Computed values

As measured, LiBC (hexagonal layered, ordered B-C layers, P63/mmc) at ambient pressure has a = 2.751, c = 7.055 Å (300 K, x-ray powder diffraction). Calculations on hexagonal lithium borocarbide (LiBC) (space group No. 194) (external pressure of 3 GPa) with PBEsol yield a lattice constant a of 2.730 Å, a lattice constant c of 6.846 Å, a density of 2.237 g/cm³, a mean distance to the nearest neighbour of 1.826 Å, a shortest distance from Li to its first shell of neighbours of 2.327 Å and a longest distance from Li to its first shell of neighbours of 2.327 Å.
With r2SCAN, we obtain for cubic Ti₃ZnO (space group No. 221) a formation energy of -1.24 eV per atom.
Calculations on tetragonal La₂SnS₄ (space group No. 122) with r2SCAN+rVV10 yield a density of 5.24 g/cm³, an energy above competing phases of 48 meV/atom and a cohesive energy of 5.38 eV/atom.
With r2SCAN, we obtain for NaNdTi2O6 (space group Pmn21) (remark: without LO-TO splitting) a highest zone-center phonon of 818 cm⁻¹.
Calculations on hexagonal SrCuSb (space group No. 194) with HSE06 yield a volume of 26.3 Å³ per atom.
When CdCr2S4 (Fd-3m) is measured, the ordered moment is 3 μB (normal cubic spinel, single crystal, for Cr, 2 K, SQUID magnetometry). Calculations on spinel cadmium thiochromite with r2SCAN yield a largest atomic moment of 2.81 μB.
With rev-vdW-DF2, we obtain for monoclinic Mg₂CdSn₅Se₈ (space group No. 6) (+0.8% equibiaxial strain in (001)) a longest distance from Cd to its first shell of neighbours of 2.754 Å and a strain normal to the (001) plane of -0.439 %.
With r2SCAN, we obtain for tetragonal Ta₂CoOsIr₄ (space group No. 123) a largest atomic moment of 1.51 μB, a magnetisation of 0.00 T, a size of the spin polarisation at Fermi level of 0.0 % and a lead of parallel spins over the best other order of -25 meV per magnetic atom.
Measurements on CsAlMo2O8 (P-3m1) find a volume of 17.87 Å³/atom (diffraction). Calculations on trigonal caesium aluminium molybdate (CsAlMo₂O₈) (space group No. 164) with HSE06 yield a volume of 18.6 Å³ per atom.
With PBE, we obtain for orthorhombic TmNiGe₂ (space group No. 71) a volume of 17.4 Å³ per atom.
With CHGNet 0.3.0 (machine-learned potential), we obtain for B2 MnV a bulk modulus of 193 GPa.
Calculations on Sc2AgRh (space group P4/mmm) with PBEsol yield a bulk modulus of 121 GPa.
Calculations on TaO(PO4) (space group Pna21) with DD-r2SCANH with spin-orbit coupling yield an excess of the least direct gap over the band gap by DD-r2SCANH of 0.00 eV.
With r2SCAN, we obtain for monoclinic La₃Re₂O₁₀ (space group No. 12) a largest atomic moment of 0.16 μB, a magnetisation of 0.00 T and a lead of parallel spins over the best other order of -4 meV per magnetic atom.
With PET-OMat-S (machine-learned potential), we obtain for 2H-zinc monosulfide (+0.75% equibiaxial strain in (0001)) an energy relative to the unstrained cell of 1.074 meV/atom and a mean in-plane stress, positive in tension of 1.120 GPa.
Calculations on Rb2Ba2Te3 (space group I213) with r2SCAN yield a formation energy of -1.68 eV per atom.